When Ba2FeO4 in No. 62 is calculated with r2SCAN+U, the maximum integrated spin magnetization within an atomic sphere is 2.99 Bohr magnetons and the total energy of the lowest non-AM ordering minus that of the lowest AM ordering is -11 meV per magnetic atom.

We ran r²SCAN on LiCl in No. 194 and found that its ρ is 2.11 g cm⁻³, its energy relative to competing phases is 17 meV per atom and its cohesive energy per atom is 3.49 eV/atom. Experimentally, LiCl (Fm-3m) has a cohesive energy of 3.59 eV per atom (with the zero-point energy taken out). Experimentally, LiCl (cubic, Fm-3m) has a density of 2.07 g/cm³ (298 K).

We ran r2SCAN+rVV10 on Pu2C3-type Y2C3(110) on top of hexagonal TaSi2(10-10) and found that its ideal work of separation is 2.86 J m⁻², its shortest distance across the interface is 2.01 angstrom and its ΔΦ (Y2C3 relative to TaSi2) is -1.48 eV.

We ran r2SCAN+rVV10 with HSE06 band edges on fcc Al(110)/orthorhombic LaYO3(100), lattice match 2 (remark: this method failed a lab check: a barrier's change between two metals on one substrate) and found that its E_c − E_F at the interface is 1.96 eV and its E_F − E_v at the interface is 4.39 eV.

When a Hf3Rh5/SiGe(001) stack is calculated with r2SCAN with HSE06 band edges (remark: this method failed its lab check), the E_c − E_F at the interface is 0.69 eV and the E_F − E_v at the interface is 0.34 eV.

When AgBiTe2 in No. 166 is calculated with r²SCAN, the shear modulus G is 19 GPa and the Young's modulus E is 51 GPa.

We ran r2SCAN+rVV10 on Pd(111) on Sr-ended SrHfO3(101) (orthorhombic perovskite structure) (remark: this method failed a lab check: a work of adhesion's change between two substrates) and found that its ideal work of separation is 1.14 J m⁻², its min(W_sep, 2γ_metal) is 1.14 J m⁻² and its contact angle (CA) is 113 deg.

When PbFeIO6 in No. 149 is calculated with r²SCAN, the Fe-projected spin moment magnitude from a calculation with spin-orbit coupling is 3.91 Bohr magnetons.

We ran r2SCAN+U on ordered K0.5Li0.5V2O4 in No. 12 and found that its site magnetic moment (max.) is 1.44 Bohr magnetons, its J_s is 0.46 T and its magnetic energy difference ΔE = E_other − E_FM (lowest-energy other order) is 12.1 meV per magnetic atom.

When LiAg3Pt2O6 in No. 12 is calculated with r²SCAN, the Bader volume averaged over Li sites is 2.8 Å^3, the Bader volume averaged over Ag sites is 18.7 Å^3, the Bader volume averaged over Pt sites is 12.4 Å^3 and the Bader volume averaged over O sites is 11.2 Å^3.

When CsCuInBr6 in No. 1 is calculated with r2SCAN+rVV10, the volume per atom is 32 Å3/atom.

We ran r²SCAN on LuAgO2 in No. 194 and found that its volume per atom is 16 Å3/atom.